Values from experiment

[measured] Dy(OH)3 (P63/m, 14 atoms per cell): unit cell volume = 122 Å³
[measured] AlSb (F-43m, Z = 4, diffraction): unit cell volume = 230 Å³
[measured] ZnCu3(OH)6Cl2 (rhombohedral herbertsmithite, R-3m, hexagonal axes, 54 atoms per cell, powder, hexagonal setting, diffraction): unit cell volume = 568 Å³
[measured] Al7Te10 (R32, hexagonal axes, Z = 6, crystal structure determination): unit cell volume = 3220 Å³
[measured] Tl3AsSe3 (R3m, hexagonal axes, Z = 3, single crystal): unit cell volume = 598 Å³
[measured] CsVP2S7 (C2, Z = 2, 293 K, diffraction): unit cell volume = 545 Å³
[measured] RbYbP4O12 (P21/c, Z = 4, 296 K, diffraction): unit cell volume = 942 Å³
[measured] Ga2Tb3 (Ga2Gd3 type, I4/mcm, 80 atoms per cell): unit cell volume = 2000 Å³
[measured] C10H9BrClNO2 (P21, Z = 2, 110 K, diffraction): unit cell volume = 513 Å³
[measured] Na3DyCl6 (P21/c, 20 atoms per cell, 293 K, diffraction): unit cell volume = 510 Å³
[measured] BaBe2Si2O7 (Pmn21, Z = 2, 293 K, diffraction): unit cell volume = 268 Å³
[measured] Ce(CuGe)2 (I4/mmm, 10 atoms per cell, X-ray powder diffraction): unit cell volume = 177 Å³
[measured] VO (NaCl type, Fm-3m, Z = 4): unit cell volume = 66 Å³
[measured] MgFe2O4 (alloy, Fd-3m, Z = 8, 298 K, powder XRD with internal Si standard): unit cell volume = 589 Å³
[measured] NaSbMoO5 (P21/c, 32 atoms per cell, diffraction): unit cell volume = 511 Å³
[measured] CoS2 (Pa-3, Z = 4): unit cell volume = 170 Å³